{"compound": "Sc2RuSn", "space_group": "P4/mmm", "method": "PBEsol+DMFT", "electronic specific-heat coefficient γ [mJ/(mol K²)]": 3.116}
{"compound": "Ba2Rh4Ga2AsP", "space_group": "Amm2", "method": "PBEsol+DMFT", "electronic specific-heat coefficient γ [mJ/(mol K²)]": 6.84}
{"compound": "Nb4MoMn5", "space_group": "P4/mmm", "method": "r2SCAN meta-GGA", "energy above the convex hull [meV atom⁻¹]": 139, "cohesive energy per atom [eV atom⁻¹]": 4.67, "N(EF) [per eV per atom]": 0.55, "unrenormalized Sommerfeld coefficient γ0 [mJ/(mol K²)]": 13.0, "crystal density [g/cm³]": 8.50}
{"compound": "CaRh2O4", "space_group": "Pnma", "method": "r2SCAN, quasi-harmonic to first order, at constant pressure, with the electrons' part, if any", "r2SCAN isobaric heat capacity at 300 K [J/(mol K)]": 133.0}
{"compound": "RbCu4Br7", "space_group": "Pmn21", "method": "r2SCAN+rVV10", "energy above the convex hull [meV atom⁻¹]": 10, "cohesive energy per atom [eV atom⁻¹]": 2.98, "N(EF) [per eV per atom]": 0.49, "unrenormalized Sommerfeld coefficient γ0 [mJ/(mol K²)]": 13.9, "crystal density [g/cm³]": 4.64}
{"compound": "CoZn13", "method": "r2SCAN meta-GGA", "volume change vs. the unreacted elements [%]": -2.44, "energy of formation ΔEf [kJ/mol]": -65.9, "energy with respect to the most stable combination of other phases [kJ/mol]": -22}
{"compound": "VNb", "space_group": "Cmmm", "method": "PET-OMAD-S (machine-learned potential)", "minimum optical phonon frequency ω_min at the Γ point (imaginary modes negative) [cm^-1]": 167.4, "isotropically averaged linear thermal expansion coefficient (TEC) at 300 K [10⁻⁶/K]": 9.384, "thermodynamic Grüneisen parameter γth at 300 K": 1.701, "heat capacity at constant pressure (300 K) [J/(mol K)]": 47.96, "entropy at 298.15 K [J/(mol K)]": 66.48}
{"compound": "MgTiPd2", "space_group": "Fm-3m", "system": "cell parameters taken from MgHfPd2", "method": "PBEsol+DMFT", "electronic specific-heat coefficient γ [mJ/(mol K²)]": 10.816}
{"compound": "Ho3Co2Ge4", "space_group": "C2/m", "method": "r2SCAN meta-GGA", "energy above the convex hull [meV atom⁻¹]": 8, "N(EF) [per eV per atom]": 0.46, "unrenormalized Sommerfeld coefficient γ0 [mJ/(mol K²)]": 9.81, "crystal density [g/cm³]": 9.05, "non-4f contribution to the total magnetic moment [μB per formula unit]": 0.00}
{"compound": "ScRh4In3", "space_group": "R-3m", "system": "+6.75% shear strain between [1-100] and [0001]", "method": "PBEsol+DMFT", "electronic specific-heat coefficient γ [mJ/(mol K²)]": 11.736}
{"compound": "half-Heusler ScPdBi", "method": "r2SCAN meta-GGA", "phonon contribution to the entropy (T = 50 K) [J/(mol K)]": 14.4, "phonon contribution to the entropy (T = 100 K) [J/(mol K)]": 42.6, "phonon contribution to the entropy (T = 200 K) [J/(mol K)]": 85.5, "phonon contribution to the entropy (T = 298 K) [J/(mol K)]": 113.7, "phonon contribution to the entropy (T = 600 K) [J/(mol K)]": 164.7, "phonon contribution to the entropy (T = 1000 K) [J/(mol K)]": 202.8}
{"compound": "a-GaGeAsSe (atomic ratio Ga:Ge:As:Se = 23:21:23:33)", "method": "r2SCAN+rVV10", "remark": "a learned potential made the glass", "S_vib at T = 300 K [k_B per atom]": 4.49, "zero-point energy (ZPE) [meV atom⁻¹]": 28.8}
{"compound": "BaCrPu2N4", "space_group": "Cmcm", "method": "r2SCAN meta-GGA", "cohesive energy per atom [eV atom⁻¹]": 5.13, "N(EF) [per eV per atom]": 0.39, "unrenormalized Sommerfeld coefficient γ0 [mJ/(mol K²)]": 7.36, "crystal density [g/cm³]": 9.59, "ΔEf with SOC [eV atom⁻¹]": -1.256}
{"compound": "Sc3CoRu2Sn3", "space_group": "P-62m", "method": "r2SCAN meta-GGA", "energy above the convex hull [meV atom⁻¹]": 70, "cohesive energy per atom [eV atom⁻¹]": 4.88, "N(EF) [per eV per atom]": 0.60, "unrenormalized Sommerfeld coefficient γ0 [mJ/(mol K²)]": 12.60, "crystal density [g/cm³]": 7.67, "ΔEf with SOC [eV atom⁻¹]": -0.526}
{"compound": "La3Rh2CuIn3", "space_group": "P-62m", "method": "r2SCAN meta-GGA", "energy above the convex hull [meV atom⁻¹]": 0.0, "cohesive energy per atom [eV atom⁻¹]": 4.46, "N(EF) [per eV per atom]": 0.64, "unrenormalized Sommerfeld coefficient γ0 [mJ/(mol K²)]": 13.50, "crystal density [g/cm³]": 8.22}
{"compound": "H2SeO4", "space_group": "P212121", "method": "r2SCAN+rVV10", "heat capacity at constant volume (50 K) [J/(mol K)]": 23.8, "heat capacity at constant volume (100 K) [J/(mol K)]": 46.9, "heat capacity at constant volume (200 K) [J/(mol K)]": 77.7, "heat capacity at constant volume (298 K) [J/(mol K)]": 98.7, "heat capacity at constant volume (600 K) [J/(mol K)]": 134.4, "heat capacity at constant volume (1000 K) [J/(mol K)]": 151.9}
{"compound": "Ni3Pb2Se2 shandite", "method": "r2SCAN meta-GGA", "energy above the convex hull [meV atom⁻¹]": 115, "cohesive energy per atom [eV atom⁻¹]": 3.79, "N(EF) [per eV per atom]": 0.48, "unrenormalized Sommerfeld coefficient γ0 [mJ/(mol K²)]": 7.98, "crystal density [g/cm³]": 9.39, "ΔEf with SOC [eV atom⁻¹]": -0.238}
{"compound": "Sr2NiCuGa2", "space_group": "Ibam", "method": "r2SCAN meta-GGA", "energy above the convex hull [meV atom⁻¹]": 53, "cohesive energy per atom [eV atom⁻¹]": 3.30, "N(EF) [per eV per atom]": 0.71, "unrenormalized Sommerfeld coefficient γ0 [mJ/(mol K²)]": 10.08, "crystal density [g/cm³]": 5.20}
{"compound": "TaZn2", "space_group": "P63/mmc", "method": "r2SCAN meta-GGA", "heat capacity at constant volume (50 K) [J/(mol K)]": 19.8, "heat capacity at constant volume (100 K) [J/(mol K)]": 48.0, "heat capacity at constant volume (200 K) [J/(mol K)]": 66.0, "heat capacity at constant volume (298 K) [J/(mol K)]": 70.5, "heat capacity at constant volume (600 K) [J/(mol K)]": 73.8, "heat capacity at constant volume (1000 K) [J/(mol K)]": 74.4}
{"compound": "Hf3Rh5", "space_group": "Cmmm", "method": "r2SCAN meta-GGA", "energy above the convex hull [meV atom⁻¹]": 8, "cohesive energy per atom [eV atom⁻¹]": 6.72, "N(EF) [per eV per atom]": 0.42, "unrenormalized Sommerfeld coefficient γ0 [mJ/(mol K²)]": 7.92, "crystal density [g/cm³]": 13.52, "ΔEf with SOC [eV atom⁻¹]": -0.941}
{"compound": "BaMg5Si2", "space_group": "Immm", "method": "r2SCAN meta-GGA", "energy above the convex hull [meV atom⁻¹]": 20, "cohesive energy per atom [eV atom⁻¹]": 2.74, "N(EF) [per eV per atom]": 0.22, "unrenormalized Sommerfeld coefficient γ0 [mJ/(mol K²)]": 4.16, "crystal density [g/cm³]": 2.74}
{"compound": "type-I clathrate Ba4Si23", "experimental value": "Sommerfeld coefficient = 61.8 mJ/(mol K²) (from 1.5 to 5 K, from the normal-state specific heat, on a polycrystal)", "method": "r2SCAN meta-GGA", "energy above the convex hull [meV atom⁻¹]": 71, "cohesive energy per atom [eV atom⁻¹]": 4.41, "N(EF) [per eV per atom]": 0.58, "unrenormalized Sommerfeld coefficient γ0 [mJ/(mol K²)]": 37.0, "crystal density [g/cm³]": 3.58}
{"compound": "Mn8N", "space_group": "Fm-3m", "method": "PBEsol+DMFT", "electronic specific-heat coefficient γ [mJ/(mol K²)]": 33.705}
{"compound": "Pr3CoGe2", "space_group": "Pnma", "method": "r2SCAN meta-GGA", "energy above the convex hull [meV atom⁻¹]": 59, "N(EF) [per eV per atom]": 0.48, "unrenormalized Sommerfeld coefficient γ0 [mJ/(mol K²)]": 6.84, "crystal density [g/cm³]": 6.85, "non-4f contribution to the total magnetic moment [μB per formula unit]": 0.07}
{"compound": "CoSc(BO3)2", "space_group": "R-3", "method": "r2SCAN, quasi-harmonic to first order, at constant pressure, with the electrons' part, if any", "r2SCAN isobaric heat capacity at 300 K [J/(mol K)]": 150}
{"compound": "Ca4P2O", "space_group": "I4/mmm", "method": "PET-OMAD-S (machine-learned potential)", "entropy at 298.15 K [J/(mol K)]": 209.79}
{"compound": "La6Cu2Zn", "space_group": "Immm", "method": "r2SCAN meta-GGA", "energy above the convex hull [meV atom⁻¹]": 40, "cohesive energy per atom [eV atom⁻¹]": 3.77, "N(EF) [per eV per atom]": 1.14, "unrenormalized Sommerfeld coefficient γ0 [mJ/(mol K²)]": 24.12, "crystal density [g/cm³]": 6.36}
{"compound": "NiCo3O8", "space_group": "R-3m", "method": "r2SCAN+U+rVV10", "heat capacity at constant volume (50 K) [J/(mol K)]": 14, "heat capacity at constant volume (100 K) [J/(mol K)]": 47, "heat capacity at constant volume (200 K) [J/(mol K)]": 134, "heat capacity at constant volume (298 K) [J/(mol K)]": 198, "heat capacity at constant volume (600 K) [J/(mol K)]": 268, "heat capacity at constant volume (1000 K) [J/(mol K)]": 287}
{"compound": "Pd3In", "space_group": "Pm-3m", "method": "r2SCAN meta-GGA", "phonon contribution to the entropy (T = 50 K) [J/(mol K)]": 19.6, "phonon contribution to the entropy (T = 100 K) [J/(mol K)]": 60.4, "phonon contribution to the entropy (T = 200 K) [J/(mol K)]": 119.6, "phonon contribution to the entropy (T = 298 K) [J/(mol K)]": 157.6, "phonon contribution to the entropy (T = 600 K) [J/(mol K)]": 226.0, "phonon contribution to the entropy (T = 1000 K) [J/(mol K)]": 276.8}
{"compound": "double perovskite NaNd2IrO6", "method": "r2SCAN meta-GGA", "heat capacity at constant volume (50 K) [J/(mol K)]": 38, "heat capacity at constant volume (100 K) [J/(mol K)]": 90, "heat capacity at constant volume (200 K) [J/(mol K)]": 163, "heat capacity at constant volume (298 K) [J/(mol K)]": 199, "heat capacity at constant volume (600 K) [J/(mol K)]": 234, "heat capacity at constant volume (1000 K) [J/(mol K)]": 244}
{"compound": "In3Sb", "space_group": "P63/mmc", "method": "r2SCAN+rVV10", "energy above the convex hull [meV atom⁻¹]": 137, "cohesive energy per atom [eV atom⁻¹]": 2.65, "N(EF) [per eV per atom]": 0.28, "unrenormalized Sommerfeld coefficient γ0 [mJ/(mol K²)]": 2.64, "crystal density [g/cm³]": 7.20, "ΔEf with SOC [eV atom⁻¹]": 0.038}
{"compound": "Y3HfN4", "space_group": "Cmmm", "method": "r2SCAN, harmonic", "entropy of lattice vibrations at 298 K at the r2SCAN level [J/(mol K)]": 166.4, "ω_max(Γ) (r2SCAN, no LO-TO splitting) [cm^-1]": 599, "r2SCAN most negative phonon frequency (0 if no imaginary modes) [cm^-1]": 0, "frequency of the lowest-lying optic mode at the Brillouin-zone centre (r²SCAN, imaginary taken as negative) [cm^-1]": 107, "average phonon frequency ⟨ω⟩ calculated with r2SCAN [cm^-1]": 310, "r2SCAN ZPE [meV atom⁻¹]": 57.7}